Calculated properties

compound; space group; case; theory; remark; result; experimental value
BaPdLiIn; R3m, rhombohedral; -; PET-MAD-S 1.6 (machine-learned potential); without LO-TO splitting; highest optical phonon frequency at Γ 384 cm⁻¹; -
Ca2Mg2In2N (001); I4_1/amd, tetragonal; top layer Ca2N, then Mg; r²SCAN; -; work function Φ 2.43 eV; -
FeSnF6; P-1, triclinic; -; r²SCAN+U; -; atomic volume 13.7 Å^3/atom; FeSnF6 (R-3): volume = 14.09 Å³/atom (diffraction)
TlAlTe2 (110); I4/mcm, tetragonal; -; HSE06, as a correction to r²SCAN+rVV10; about 1.1 eV more on a face of like energy; "surface HSE06 ionization potential 4.62 eV; depth of the HSE06 conduction band minimum below the vacuum level 3.61 eV"; -